Calculated properties

Crystal & Symmetry & System & Theory & Remark & Result & observed \\
\hline
tetragonal Ba$_{2}$Cu$_{2}$AmNbO$_{8}$ & P4/mmm, No. 123 & - & r2SCAN+U & - & E$_{f}$ -2.60 eV/atom & - \\
cubic Ti$_{2}$CrIr & Fm$\bar{3}$m, No. 225 & (110) slab, 8.6 Å thick film & LDA & - & net spin moment 0.42 Bohr magnetons per atom & - \\
trigonal K$_{3}$HgNp$_{2}$O$_{9}$ & P$\bar{3}$m1, No. 164 & - & HSE06 & - & calculated E$_{gap}$ 2.08 eV & - \\
monoclinic BaAg$_{2}$TiF$_{8}$ & P2/m, No. 10 & hole-type charge carriers & r2SCAN + spin-orbit coupling & The holes are so heavy that they may hop rather than move in bands, which the calculation assumes & Seebeck coefficient at 600 K and a carrier concentration of 1e+18 cm⁻³ 791 uV/K; Seebeck coefficient at 600 K and a carrier concentration of 1e+19 cm⁻³ 593 uV/K; Seebeck coefficient at 600 K and a carrier concentration of 1e+20 cm⁻³ 394 uV/K; Seebeck coefficient at 600 K and a carrier concentration of 1e+21 cm⁻³ 189 uV/K & - \\
orthorhombic La$_{2}$BiCuS$_{5}$ & Pnma, No. 62 & hole-type charge carriers & HSE06 + spin-orbit coupling & - & Seebeck coefficient at 900 K and a carrier concentration of 1e+18 cm⁻³ 695 uV/K; Seebeck coefficient at 900 K and a carrier concentration of 1e+19 cm⁻³ 498 uV/K; Seebeck coefficient at 900 K and a carrier concentration of 1e+20 cm⁻³ 306 uV/K; Seebeck coefficient at 900 K and a carrier concentration of 1e+21 cm⁻³ 131 uV/K & - \\
monoclinic Ca$_{3}$Ga$_{2}$N$_{4}$ & C2/c, No. 15 & hole-type charge carriers & HSE06 + spin-orbit coupling & - & peak τ-scaled power factor σS²/τ at 600 K under the constraint abs(S) ≥ 100 μV K⁻¹ 15 ×10¹⁰ W/(m K² s) & - \\
orthorhombic Ba$_{2}$GaGe$_{3}$ & Fmmm, No. 69 & - & r²SCAN & - & density of states at the Fermi energy 0.53 per eV per atom & - \\
triclinic AuO$_{2}$F$_{6}$ & P$\bar{1}$, No. 2 & at 1 gigapascals & HSE06+D3(BJ) & - & largest atomic spin magnetic moment 0.315 Bohr magnetons & - \\
orthorhombic Zr$_{2}$Zn$_{3}$Al & Pmm2, No. 25 & - & r²SCAN & - & E$_{f}$ -0.43 eV/atom & - \\
triclinic Sr$_{3}$Al$_{3}$N$_{5}$ & P$\bar{1}$, No. 2 & - & r²SCAN & - & Sr phonon band center 139 cm⁻¹; Al phonon band center 425 cm⁻¹; N phonon band center 489 cm⁻¹ & - \\
I4/mcm Zr2Si(101) on Fm-3m Cu(111) & - & - & r2SCAN+rVV10 & - & work of separation per unit area 3.04 J/m2; shortest distance across the interface 2.33 Å; contact potential difference -1.56 eV & - \\
triclinic Pb$_{3}$SnSe$_{4}$ & P$\bar{1}$, No. 2 & neutral Sn vacancy defect (Vac$_{\mathrm{Sn}}$), 32-atom supercell, referenced to the pure elements & r²SCAN & doubtful & defect formation enthalpy ΔH$_{f}$ 1.15 eV & - \\
BaCoF4 & I4/mcm & - & r2SCAN+U & - & J$_{s}$ 0.35 T & - \\
MgSc$_{2}$S$_{4}$ thiospinel & - & temperature: 300 & Boltzmann equation in PET-MAD, on a structure that the potential relaxed and DFT didn't & - & direction-averaged lattice thermal conductivity at 300 K from the phonon BTE with a machine-learning interatomic potential 11.39 W/m·K; lattice thermal conductivity (LTC) along the highest-LTC direction, MLFF-based BTE, 300 K 11.39 W/m·K; phonon thermal conductivity κ$_{ph}$ in the direction where it is lowest, from the Boltzmann equation with an ML potential at 300 K 11.39 W/m·K; lattice thermal conductivity anisotropy ratio κ$_{max}$/κ$_{min}$ at 300 K (BTE, machine-learned potential) 1.00; average lattice thermal conductivity without isotope scattering at 300 K from the Boltzmann transport equation with a machine-learned interatomic potential 11.49 W/m·K; average phonon linewidth-to-frequency ratio at 300 K from the Boltzmann transport equation with a machine-learned interatomic potential 0.90 % & - \\
CdZnSe2 & I-42d & Cd on Zn's site, in the growth that favours it most & r2SCAN+rVV10 with HSE06 band edges & - & formation energy at the VBM for charge state 0 0.10 eV & - \\
triclinic V$_{2}$Mo$_{13}$ & P$\bar{1}$, No. 2 & - & r²SCAN & - & V-site V$_{zz}$ 0.19 ×10²¹ V/m²; asymmetry parameter of the electric field gradient at V 0.62; absolute value of eQV_zz/h at the vanadium nucleus 0.243 MHz; highest V NQR frequency 0.050 MHz & - \\
amorphous Ti$_{0.7}$Zn$_{0.3}$O$_{1.24}$N$_{0.31}$ gate dielectric on GaN & - & - & r2SCAN with hybrid band edges & a learned potential made the glass & valence band offset (VBO, barrier for holes from GaN into Ti$_{0.7}$Zn$_{0.3}$O$_{1.24}$N$_{0.31}$) -0.083 eV & - \\
Se & C2221 & -1% uniaxial strain along [010] & HSE06+D3(BJ) & - & effective mass of electrons 0.73 m_e & - \\
cubic CrPTe & P2$_{1}$3, No. 198 & - & r2SCAN and PBEsol+U & - & largest ω$_{LO}$ among the polar modes 333 cm⁻¹ & - \\
cubic Fr$_{2}$YInI$_{6}$ & Fm$\bar{3}$m, No. 225 & - & PBEsol & - & average high-frequency dielectric constant 4.433; directionally averaged long-wavelength refractive index 2.105; birefringence (n$_{e}$ − n$_{o}$) 0.000 & - \\
orthorhombic ordered Ge$_{0.5}$Sn$_{0.5}$S & Amm2, No. 38 & - & RPA@r2SCAN & - & E$_{f}$ -0.38 eV/atom & - \\
trigonal Y$_{2}$ZrN$_{3}$ & P$\bar{3}$m1, No. 164 & at 12 gigapascals & r2SCAN+D3(BJ) & - & density of states N(E) averaged over approximately E$_{F}$ ± 0.2 eV 0.173 states/eV per atom & - \\
rhombohedral RbCrSe$_{2}$ & R3m, No. 160 & - & r²SCAN & - & calculated E$_{gap}$ 1.27 eV & - \\
tetragonal Ti$_{5}$Co$_{4}$Cu & P4/mmm, No. 123 & - & EAM (force field) & - & lowest zone-centre optic mode frequency (negative when imaginary) 79.61 cm⁻¹ & - \\
trigonal Pr$_{2}$O$_{2}$S (01$\bar{1}$1) deposited on orthorhombic RuP$_{2}$ (010) & - & - & r2SCAN+rVV10 & - & work of separation per unit area 0.817 J/m2; shortest distance across the interface 1.61 Å; interface dipole barrier -1.43 eV & - \\
allabogdanite (Fe$_{2}$P) & - & - & r²SCAN & - & bulk elastic modulus 212 GPa & Fe2P (P-62m): bulk modulus 165 GPa (powder) \\
cubic LuHfN$_{2}$ & Fd$\bar{3}$m, No. 227 & - & r²SCAN & - & bulk elastic modulus 236 GPa & - \\
Sr6Bi2Ga12O27 & R3 & - & r²SCAN & - & Bi 6s orbital occupancy per atom 1.7; centre of gravity of the occupied Bi 6s states with respect to the top of the valence band -8.09 eV; Bi 6p orbital occupancy per atom 1.4; centre of gravity of the occupied Bi 6p states with respect to the top of the valence band -2.73 eV; Ga 4s orbital occupancy per atom 0.5; centre of gravity of the occupied Ga 4s states with respect to the top of the valence band -5.48 eV & - \\
orthorhombic YHf$_{2}$NiCu$_{2}$Al$_{3}$ & Amm2, No. 38 & - & r²SCAN & - & shear modulus G 64.3 GPa; E 165 GPa; Poisson coefficient 0.28; volumetric mass density 7.86 g/cm^3; inverse volume compressibility 124 GPa; Ranganathan–Ostoja-Starzewski anisotropy index 0.92 & - \\
trigonal Ba$_{3}$Pt$_{2}$Zn$_{2}$As$_{4}$ & P$\bar{3}$m1, No. 164 & - & r2SCAN+rVV10 & - & closest Pt–As contact distance 2.48 Å; closest Zn–As contact distance 2.57 Å; closest Ba–As contact distance 3.28 Å; closest Ba–Pt contact distance 3.44 Å & - \\
tetragonal MgBeSe$_{2}$ & I$\bar{4}$2d, No. 122 & Be-site Li (Li$_{\mathrm{Be}}$) & r2SCAN with HSE06 band edges & further charges may be stable & zero-phonon energy for electron capture at a centre of charge 0 2.84 eV; Franck-Condon shift d$_{FC}$ for capture of an electron by a center of charge 0 0.49 eV; mean phonon energy of the q → q − 1 electron-capture transition with q = 0 38 meV; lower-bound Huang-Rhys factor for capture of an electron by the defect with charge 0 12.9; classical energy barrier to non-radiative electron capture by the defect in charge state 0 2.80 eV; PL peak position for radiative electron capture by the 0 charge state 2.35 eV & - \\
trigonal CsCu$_{3}$O$_{2}$ & P$\bar{3}$m1, No. 164 & n-type carriers & r2SCAN + spin-orbit coupling & - & Seebeck coefficient at 900 K and a carrier concentration of 1e+18 cm⁻³ -733 uV/K; Seebeck coefficient at 900 K and a carrier concentration of 1e+19 cm⁻³ -535 uV/K; Seebeck coefficient at 900 K and a carrier concentration of 1e+20 cm⁻³ -339 uV/K; Seebeck coefficient at 900 K and a carrier concentration of 1e+21 cm⁻³ -154 uV/K & - \\